Simulation summary

SrHfF6 (P21/c), holes | HSE06 + spin-orbit coupling (remark: The holes are so heavy that they may hop rather than move in bands, which the calculation assumes) | Seebeck coefficient S at T = 300 K and doping concentration 1e+18 cm⁻³ 819 μV K⁻¹ | Seebeck coefficient S at T = 300 K and doping concentration 1e+19 cm⁻³ 620 μV K⁻¹ | Seebeck coefficient S at T = 300 K and doping concentration 1e+20 cm⁻³ 422 μV K⁻¹ | Seebeck coefficient S at T = 300 K and doping concentration 1e+21 cm⁻³ 222 μV K⁻¹
NbVSe6 (P21/m) | r2SCAN+D4 | mass per unit volume 6.06 g/cm3 | energy relative to competing phases 48 meV atom⁻¹ | electronic density of states at the Fermi level N(E_F) 0.28 per eV per atom
orthorhombic C4H11NO2S (Pmn21) | HSE06+D3 | lattice parameter along the a axis 7.740 angstrom | b-axis length 6.557 angstrom | c lattice constant 6.371 angstrom | mass per unit volume 1.409 g/cm3 | mean nearest-neighbour (NN) spacing 1.155 angstrom [expt.: a = 7.733, b = 6.629, c = 6.587 Å (100 K, diffraction, on the paper's own axes)]
Sr2MnMoO6 (P21/c), at 300 K | r2SCAN+U | median mean free path Λ of thermal energy carriers 24 nm | median velocity of the phonons responsible for heat conduction 3.0 km/s | median lifetime of the phonons responsible for heat conduction 6.5 ps
orthorhombic SrMn3O4 (Pmmm) | r2SCAN+U | net spin moment 0.0 μB/atom
monoclinic CrNpOSe2 (C2/m) | HSE06 | theoretical bandgap 0.2 eV
orthorhombic Cd3BeO4 (Pmn21), at 600 K | r2SCAN | κ_L 2.3 W/mK | isotopically pure lattice thermal conductivity 2.4 W/mK | κ_lat (grain size 100 nm) 1.9 W/mK | thermal diffusivity due to phonons 0.80 mm²/s | constant-volume volumetric heat capacity ρc_v 2.93 MJ/(m³ K) | C_v-weighted anharmonic phonon linewidth as % of frequency 4.7
triclinic BaAg2SnSeS3 (P1), substitutional K on the Ba site (K_Ba) | r2SCAN+rVV10 with HSE06 band edges | (0/-) charge transition level above the VBM 0.04 eV | (0/-) charge transition level below the CBM 1.17 eV